Q: What does r2SCAN meta-GGA give for CuPaPt (#194)?
A: The ε_1 at 633 nm is 4.8 and the absorptive part ε_2 of the complex permittivity for 633 nm light is 20.

Task: estimate the r2SCAN+D3(BJ)-ATM result for BaTaBiO6 (P312).
Answer: softest optical mode frequency at q = 0 (negative if unstable) 62.01 cm⁻¹, ε_∞ (isotropic average) 4.183, orientationally averaged refractive index in the long-wavelength limit 2.045 and n_e − n_o -0.407

Task: estimate the r2SCAN meta-GGA result for NbNpO6Rb (#74).
Answer: distance to the convex hull 31 meV per atom, cohesive energy of the solid 6.03 eV atom⁻¹, crystal density 5.53 g/cc and formation enthalpy with spin-orbit coupling -2.889 eV atom⁻¹

Task: estimate the r2SCAN meta-GGA result for TlPbAs3S6 (Fdd2).
Answer: bulk modulus B_0 18 GPa

Q: What does r2SCAN+rVV10 give for beta-OPb (#57)?
A: The calculated band gap is 2.43 eV.
Experiment gives OPb (Pbcm) a band gap of 2.7 eV (at an unstated temperature).

Q: What does r2SCAN meta-GGA give for CaIrSi3 (#107)?
A: The ε_1 at 633 nm is -8.9 and the absorptive part ε_2 of the complex permittivity for 633 nm light is 19.

Q: What does HSE06 hybrid DFT give for interstitial H in Ba(N3)2 (P21/m)?
A: The transition level ε(+/0) measured from the VBM is 2.26 eV, the transition level ε(+/0) measured down from the CBM is 2.83 eV, the transition level ε(0/−) measured from the VBM is 3.46 eV and the transition level ε(0/−) measured down from the CBM is 1.63 eV.

Task: estimate the r2SCAN meta-GGA result for Ba3Fe2Sc2Ge2O5 (I4/mmm).
Answer: modulus of rigidity 43 GPa and Young's modulus of elasticity 109 GPa

Task: estimate the HSE06 hybrid DFT result for C on the O site in GaNaO2 (#33) (4a position with (x, y, z) = (0.04, 0.59, 0.36)) (remark: further charges may be stable).
Answer: transition level ε(4+/3+) measured from the VBM 1.18 eV, transition level ε(4+/3+) measured down from the CBM 3.48 eV, transition level ε(3+/2+) measured from the VBM 1.29 eV, transition level ε(3+/2+) measured down from the CBM 3.36 eV, transition level ε(2+/0) measured from the VBM 2.23 eV and transition level ε(2+/0) measured down from the CBM 2.42 eV

Q: What does r2SCAN+rVV10 with HSE06 band edges give for F on the O site in Ba4O3 (#215) (growth conditions giving the lowest defect formation energy)?
A: The ΔE_f(q = -1) with the Fermi energy at the VBM is 0.64 eV.

Q: What does r2SCAN meta-GGA give for a (10-11)-oriented Laves phase Fe3GeU2 surface (#194) (top layer U, then UFe)?
A: The work function is 3.22 eV.

Task: estimate the r2SCAN meta-GGA result for Ca2Li4MgN6Si2 (#12) (calculated at 300 K).
Answer: κ_L along a 7.1 W/(m·K), LTC along the b-axis 7.0 W/(m·K) and lattice thermal conductivity κ_l in the c direction 7.3 W/(m·K)